r2SCAN+rVV10 gives ZrPu$_3$Rb$_4$Se$_8$ (space group #166) a hull distance of 12 meV per atom, a cohesive energy of the solid of 4.38 eV/atom, a DOS at the Fermi level of 0.56 per eV per atom, an unenhanced Sommerfeld coefficient γ of 21.1 mJ/(mol K²), a mass density of 6.09 g/cc and a formation enthalpy with spin-orbit coupling of -1.730 eV/atom.
r²SCAN predicts that strontium borohydride (Sr(BH$_4$)$_2$) (space group #60) has a lattice vibrational entropy at 50 K of 15 J/(mol K), a lattice vibrational entropy at 100 K of 43 J/(mol K), a lattice vibrational entropy at 200 K of 96 J/(mol K), a lattice vibrational entropy at 298 K of 138 J/(mol K), a lattice vibrational entropy at 600 K of 236 J/(mol K) and a lattice vibrational entropy at 1000 K of 336 J/(mol K).
r²SCAN gives Y$_3$C$_4$ (space group #128) a lattice vibrational entropy at 50 K of 8.4 J/(mol K), a lattice vibrational entropy at 100 K of 36.4 J/(mol K), a lattice vibrational entropy at 200 K of 96.6 J/(mol K), a lattice vibrational entropy at 298 K of 145.6 J/(mol K), a lattice vibrational entropy at 600 K of 248.5 J/(mol K) and a lattice vibrational entropy at 1000 K of 331.8 J/(mol K).
r²SCAN predicts that RhRuSc$_2$ (space group #123) has a hull distance of 0.0 meV per atom, a cohesive energy of the solid of 5.80 eV/atom, a DOS at the Fermi level of 0.49 per eV per atom, an unenhanced Sommerfeld coefficient γ of 4.60 mJ/(mol K²) and a mass density of 7.45 g/cc.
PBEsol+DMFT at 600 K with a fixed double counting predicts that HfTi7 (space group P-6m2) (double counting: fixed, bands: pbesol, kelvin: 600) has a proportion of states on the magnetic ions at the poorer edge of the DMFT band gap, defined as 0 if the gap is absent or set by a broad band of 0.00 % and an electronic heat capacity coefficient by DMFT of 21.6 mJ/(mol K²).
PBEsol+DMFT gives ZnCo$_2$Lu$_3$ (space group #123) an electronic specific-heat coefficient γ of 14.892 mJ/(mol K²).
r²SCAN gives Zn$_4$La$_3$Sr (space group #123) a hull distance of 30 meV per atom, a cohesive energy of the solid of 2.72 eV/atom, a DOS at the Fermi level of 0.71 per eV per atom, an unenhanced Sommerfeld coefficient γ of 13.36 mJ/(mol K²) and a mass density of 5.87 g/cc.
r2SCAN, quasi-harmonic to first order, at constant pressure, with the electrons' part, if any gives magnesiochromite (magnesium chromite) (MgCr2O4) a C$_p$(300 K) from r2SCAN of 125.3 J/(mol K). Measurements on it find a heat capacity of 126.8 J/(mol K) (298.15 K, evaluated compilation).